PdIrV₂ (Pmmn) by r²SCAN -> quadrupole coupling size (Pd) 39.9 MHz, highest NQR line (Pd) 11.5 MHz
SnZnRh₄Sc₂ (R3̄m) by r²SCAN (remark: metallic, and in good metals electrons carry most of the heat) -> bulk over shear modulus 2.07, longitudinal sound speed 5.57 km/s, transverse sound speed 3.02 km/s, mean sound speed 3.37 km/s, Debye temperature 402 K, minimum lattice thermal conductivity 1.0 W/(m K)
perovskite IrSrO₃ (Pnma), at 300 K by r²SCAN -> lattice thermal conductivity (a) 3.6 W/(m K), lattice thermal conductivity (b) 4.0 W/(m K), lattice thermal conductivity (c) 3.8 W/(m K)
Ti₄ZrN (C2/c) by r²SCAN -> formation energy -0.7 eV/atom
CuSiSO₂ (Pmc2₁), at 2 GPa by r2SCAN+D3(BJ) -> lowest optical phonon at the zone centre (negative if imaginary) 68.42 cm⁻¹
Bi₂Ge₂S₅ (P3̄m1), holes by r2SCAN+SOC (remark: The undoped crystal's own electrons and holes change the coefficient by 10 μV/K or more up to 10¹⁹ per cm³ at 600 K and up to 10²⁰ at 900 K, and the second set's often at heavier doping and lower temperature too. Those values hang on the gap, and on giving electrons and holes the same relaxation time. r2SCAN usually makes a gap too narrow. HSE06 gives these bands a gap of 0.62 eV) -> Seebeck coefficient at 300 K (doping 1e+18 per cm³) 547 μV/K, Seebeck coefficient at 300 K (doping 1e+19 per cm³) 351 μV/K, Seebeck coefficient at 300 K (doping 1e+20 per cm³) 177 μV/K, Seebeck coefficient at 300 K (doping 1e+21 per cm³) 62 μV/K
Li2CdNpF8 (I-4) by r2SCAN+U -> sizes of spin moments (with spin-orbit coupling, Np) 2.50 μB, net spin moment (with spin-orbit coupling) 2.87 μB per formula unit
Fe₇₁B₂₁Ta₈ metallic glass by r²SCAN (remark: a learned potential made the glass) -> density 8.53 g/cm³
BiSbTe (Pnma), holes by HSE06+SOC -> Seebeck coefficient at 600 K (doping 1e+18 per cm³) -19 μV/K, Seebeck coefficient at 600 K (doping 1e+19 per cm³) -11 μV/K, Seebeck coefficient at 600 K (doping 1e+20 per cm³) 54 μV/K, Seebeck coefficient at 600 K (doping 1e+21 per cm³) 42 μV/K
ZrU₂Li₆N₆ (P3̄1m) by r²SCAN -> electrons per atom (filled shells, N 2p) 4.2, band centre from the Fermi level (filled shells, N 2p) -4.14 eV
Ag3SbSe4 (Pmn21), Sb on Se's site by HSE06 -> transition level above valence band (+1/-1) 0.29 eV, transition level below conduction band (+1/-1) 0.58 eV
Zr2Cu2Ga (Immm) by r²SCAN -> width of hyperbolic range 0.00 eV, mean interband ε2 from 800 to 2500 nm 40
Na2Lu2B2TeO10 (P21/c) by r²SCAN -> quadrupole coupling size (Lu) 817 MHz, highest NQR line (Lu) 171 MHz, field gradient Vzz (B) 2.69 ×10²¹ V/m², field gradient's asymmetry (B) 0.41, quadrupole coupling size (B) 2.64 MHz, highest NQR line (B) 1.36 MHz
Ga₂In₃P₅ (Imm2) by PBEsol (remark: without LO-TO splitting) -> highest zone-center phonon 362 cm-1
hexagonal perovskite Ta₄Ba₅O₁₅ by r2SCAN+rVV10 -> formation energy -3.4 eV/atom
Ga₂TeS₂ (Cc), F-on-Te substitution, in the growth that favours it most by r2SCAN+rVV10 with HSE06 band edges -> formation energy with Fermi level at valence band top (charge +1) 0.00 eV, formation energy with Fermi level at valence band top (charge -1) 2.67 eV
AgIr₃Sc₄ (P4/mmm) by r²SCAN -> calculated band gap 0.0 eV
Pt₂PdLa₂ (Immm) by r²SCAN -> states at the Fermi level 0.55 per eV per atom
WZnN₂ (P6₃mc) by HSE06+SOC -> undoped conductivity over relaxation time (a, 300 K) 0.0016 ×10¹⁸ per Ω m s, undoped conductivity over relaxation time (a, 600 K) 0.14 ×10¹⁸ per Ω m s, undoped conductivity over relaxation time (a, 900 K) 0.83 ×10¹⁸ per Ω m s, undoped conductivity over relaxation time (c, 300 K) 0.0030 ×10¹⁸ per Ω m s, undoped conductivity over relaxation time (c, 600 K) 0.25 ×10¹⁸ per Ω m s, undoped conductivity over relaxation time (c, 900 K) 1.4 ×10¹⁸ per Ω m s
WLi₄O₅ (P1̄), Tb-on-Li substitution, site 2i at 0.07 0.19 0.7, in the growth that favours it most by r2SCAN with HSE06 band edges (remark: further charges may be stable) -> formation energy with Fermi level at valence band top (charge +2) -5.95 eV, formation energy with Fermi level at valence band top (charge +1) -2.42 eV, formation energy with Fermi level at valence band top (charge 0) 1.96 eV, formation energy with Fermi level at valence band top (charge -1) 6.26 eV, formation energy with Fermi level at valence band top (charge -2) 10.36 eV
WTi₆N₈ (Fm3̄m) by r²SCAN -> bulk modulus 264 GPa
K₂HgCl₄·H₂O (Pbam) by r²SCAN -> mean phonon frequency (K) 108 cm-1, mean phonon frequency (Hg) 62 cm-1, mean phonon frequency (O) 325 cm-1, mean phonon frequency (H) 1665 cm-1, mean phonon frequency (Cl) 138 cm-1
a-ZnO-SnO₂-MgO (39 mol% SnO₂ and 21 mol% MgO, balance ZnO) by r²SCAN (remark: a learned potential made the glass) -> static dielectric constant 13.249
KSr2InBr6 (R3) by r2SCAN+rVV10 -> nearest neighbours (Sr–Br) 3.00 Å, nearest neighbours (K–Br) 3.25 Å, nearest neighbours (In–Br) 3.29 Å
WBaF₅ (C2/c) by r2SCAN+U -> magnetic moment 0.0 μB/atom
TiIrGe (Ima2) by r2SCAN+DMFT at 600 K with a fixed double counting, paramagnetic -> paramagnet's gap by DMFT 0.0 eV, mass enhancement by DMFT 1.18, instantaneous local moment by DMFT 1.627 μB, lasting local moment by DMFT 0.33 μB [lab value: TiIrGe (Pnma): band gap = 0 eV (a metal, no gap)]
V₂TiSrO₈ (P3̄m1) by HSE06+BSE -> binding energy of the lowest direct exciton 0.716 eV, refractive index at 589 nm with excitons 2.319
BaIrP (P213) by r²SCAN -> plasma energy 2.4 eV, root mean square Fermi speed 0.42 ×10⁶ m/s, states of both spins at Fermi level 0.28 per eV per atom, electron phonon coupling lambda 0.30, transport electron phonon coupling 0.29, phonon energy below which half of the transport coupling lies 16 meV
amorphous P₂O₅/CaO-doped SiO₂ (11.7 mol% P₂O₅ and 10.1 mol% CaO) by r²SCAN (remark: a learned potential made the glass) -> static dielectric constant 4.573
KAmHfZrO6 (Cm) by r2SCAN shifted to the HSE06 gap -> refractive index at long wavelengths 1.96, electronic permittivity 3.83, refractive index at 589 nm 1.99, birefringence at long wavelengths 0.053, birefringence at 589 nm 0.057, Abbe number 32
Ba₆P₃O (Cmc2₁) by r2SCAN+rVV10 -> vibrational free energy (50 K) 22 meV/atom, vibrational free energy (100 K) 15 meV/atom, vibrational free energy (200 K) -13 meV/atom, vibrational free energy (298 K) -52 meV/atom, vibrational free energy (600 K) -216 meV/atom, vibrational free energy (1000 K) -493 meV/atom
Ru₃Nb₂Ge₂(011̄5) (R3m), Nb termination above Ru and Ge, from the bulk band edges by r²SCAN -> surface ionization energy 3.9 eV